When MnB (Pnma, Z = 4, 300 K, diffraction) is measured, the unit cell volume is 68.68 Å³, or 8.59 Å³ per atom. Researchers measured Co2MnAl (L2_1, Fm-3m, Z = 4) and found that its unit cell volume is 190.7 Å³, or 11.92 Å³ per atom. Researchers measured ScPd3 (Pm-3m, Z = 1, diffraction) and found that its unit cell volume is 62.52 Å³, or 15.63 Å³ per atom. When K3Sb (hexagonal, P63/mmc, 8 atoms per cell) is measured, the unit cell volume is 338.2 Å³, or 42.28 Å³ per atom. When Rb2SnBr6 (K2PtCl6 type, Fm-3m, Z = 4) is measured, the unit cell volume is 1184 Å³, or 32.90 Å³ per atom. When Th (β, bcc, Im-3m, 2 atoms per cell, above 1360 C) is measured, the unit cell volume is 69.43 Å³, or 34.71 Å³ per atom. When BaSiF6 (R-3m, hexagonal axes, Z = 3, 298 K, X-ray powder diffraction) is measured, the unit cell volume is 313.4 Å³, or 13.06 Å³ per atom. Researchers measured C5H4NO (P-1, Z = 4, 100 K, diffraction) and found that its unit cell volume is 407.4 Å³, or 9.26 Å³ per atom. Researchers measured K2S (anti-fluorite, Fm-3m, Z = 4, 298 K) and found that its unit cell volume is 406.2 Å³, or 33.85 Å³ per atom. Researchers measured YInAu2 (Heusler type, Fm-3m, Z = 4, 298 K, cubic cell doubled relative to CsCl cell) and found that its unit cell volume is 327.5 Å³, or 20.47 Å³ per atom. Researchers measured SrFeO2 (P4/mmm, Z = 1, diffraction) and found that its unit cell volume is 55.35 Å³, or 13.84 Å³ per atom. Researchers measured ScF3 (ReO3 type, Pm-3m, 4 atoms per cell, 298 K) and found that its unit cell volume is 64.55 Å³, or 16.14 Å³ per atom. When HgTl2SnSe4 (tetragonal, I-42m, Z = 2) is measured, the unit cell volume is 445.1 Å³, or 27.82 Å³ per atom. Researchers measured VAu2 (Cmcm, Z = 4, diffraction) and found that its unit cell volume is 191.1 Å³, or 15.92 Å³ per atom. When Hg2F2 (D3_1 type, I4/mmm, 8 atoms per cell) is measured, the unit cell volume is 146.8 Å³, or 18.35 Å³ per atom. Researchers measured CaH6C6O8 (P-421c, 84 atoms per cell, 100 K, diffraction) and found that its unit cell volume is 832.3 Å³, or 9.91 Å³ per atom.